formula & symmetry & system & experimental value & functional & remark & result \\
\hline
Bi$_2$Hf$_3$MnZr$_3$ & P-62m & - & - & r²SCAN + SOC & - & magnetic anisotropy constant 1.01 MJ/m³; magnetic anisotropy energy 1.3 meV per magnetic atom \\
bixbyite In2O3 & Ia-3 & +3% biaxial strain in the (111) plane, other dimensions held & - & PBEsol & doubtful & static dielectric constant 13 \\
tricalcium tungstate & R-3 & - & Ca3WO6 (P21/c): band gap 3.6 eV (powder, diffuse reflectance) & HSE06 & - & calculated widest gap near the Fermi level 4.897 eV; calculated gap between filled and empty levels 4.897 eV \\
TiO$_2$ glass & - & Sn dopant on a Ti site, site-averaged & - & HSE06 & this method failed its lab check; a learned potential made the glass; the carrier often lies away from the defect & transition level above valence band (+1/0) 1.08 eV; transition level below conduction band (+1/0) 3.16 eV; transition level above valence band (0/-1) 3.58 eV; transition level below conduction band (0/-1) 0.66 eV; transition level above valence band (-1/-2) 3.81 eV; transition level below conduction band (-1/-2) 0.43 eV \\
Ra$_2$BiCmO$_6$ & C2/m & - & - & r²SCAN & - & largest spin moment within a sphere 6.25 μB \\
MgPt$_2$Sb$_2$Zr & I-42d & - & - & r²SCAN + SOC & The undoped crystal's own electrons and holes change the coefficient by 10 μV/K or more up to 10¹⁹ per cm³ at 600 K and up to 10¹⁹ at 900 K, and the second set's often at heavier doping and lower temperature too. Those values hang on the gap, and on giving electrons and holes the same relaxation time. HSE06 gives these bands a gap of 0.46 eV & undoped Seebeck coefficient with scattering by density of states (300 K) -274 μV/K; undoped Seebeck coefficient with scattering by density of states (600 K) -144 μV/K; undoped Seebeck coefficient with scattering by density of states (900 K) -76 μV/K \\
Cs$_2$Pt$_3$Se$_4$ & Fmmm & holes in the valence band & - & r²SCAN + SOC & - & highest power factor over relaxation time (300 K) 3.8 ×10¹⁰ W/(m K² s); highest power factor over relaxation time (600 K) 9.5 ×10¹⁰ W/(m K² s); highest power factor over relaxation time (900 K) 12 ×10¹⁰ W/(m K² s) \\
CsO$_6$Te$_2$ & R-3m & - & - & r²SCAN & - & highest polar longitudinal frequency 736 cm-1 \\